compound & symmetry & system & theory & remark & result & measured \\
\hline
Ti$_2$ZnGe$_3$ & Amm2, orthorhombic & +2% biaxial strain in the (100) plane & DFT-r2SCAN & - & lowest optical phonon at the zone centre (negative if imaginary) 81.90 cm⁻¹ & - \\
AgAlI$_4$ & I$\bar{4}$, tetragonal & - & DFT-r2SCAN & - & magnetic moment 0.0 μB per atom & - \\
monoclinic zirconia & P2$_1$/c, monoclinic & strontium-gallium pair ($\mathrm{Sr_{Zr}}$–$\mathrm{Ga_{Zr}}$) & DFT-HSE06 & - & binding energy (positive if they attract) (Ga_Zr(-1) + Sr_Zr(-2) → Ga_Zr–Sr_Zr(-3)) 0.13 eV & - \\
AlB2-type terbium diboride & - & - & r2SCANh & - & volume 12 Å³ per atom & volume 12.20 Å³/atom (diffraction) \\
ScCoAl$_4$ & Pmma, orthorhombic & - & DFT-r2SCAN & - & states at the Fermi level per eV per atom of its element (Sc 3d) 0.72; states at the Fermi level per eV per atom of its element (Co 3d) 0.52; states at the Fermi level per eV per atom of its element (Al 3p) 0.11 & - \\
Ni3N & P6322 & +1% biaxial strain in the (10-10) plane & DFT-r2SCAN & - & volume 10 Å³ per atom & - \\
In2SeS2 & I41md & neutral S vacancy, S-rich & r2SCAN+rVV10 & - & unrelaxed formation energy 2.98 eV; change of net moment 0.0 μB & - \\
La6Si2SbTe3 & C2/m & - & r2SCAN+rVV10 & - & permittivity at 633 nm (ε1) 7.5; permittivity at 633 nm (ε2) 7.0 & - \\
red mercuric iodide & - & p-type carriers & HSE06 with spin–orbit coupling & - & Seebeck coefficient at 900 K (doping 1e+18 per cm³) 644 μV/K; Seebeck coefficient at 900 K (doping 1e+19 per cm³) 447 μV/K; Seebeck coefficient at 900 K (doping 1e+20 per cm³) 263 μV/K; Seebeck coefficient at 900 K (doping 1e+21 per cm³) 126 μV/K & - \\
SiO2 & - & C migration by the vacancy mechanism, α-quartz, on O's site, paired with a vacancy of O, charge 0, unpaired electrons: 2 & CCSD(T) embedded in RPA+ & The r2SCAN search in the smaller supercell gave a path whose top lies 0.2 eV above this path's highest saddle in that same cell; this method missed its lab check & migration barrier (in all three dimensions) 4.75 eV & - \\
RbNa2MnH6 & P21/c & - & r2SCAN shifted to the HSE06 gap & - & calculated onset above band gap 0.15 eV; onset of direct absorption at 10 per μm 5.60 eV; direct absorption at 589 nm 0.00 per μm; efficiency of an ideal solar cell 0.5 μm thick by direct absorption 6.3 % & - \\
Rb$_2$Ba$_2$UO$_6$ & C2/m, monoclinic & - & r2SCAN with spin–orbit coupling & - & valence spin splitting 0.00 meV; valence spin splitting coefficient α 0.00 eV Å; conduction spin splitting 0.00 meV; conduction spin splitting coefficient α 0.00 eV Å & - \\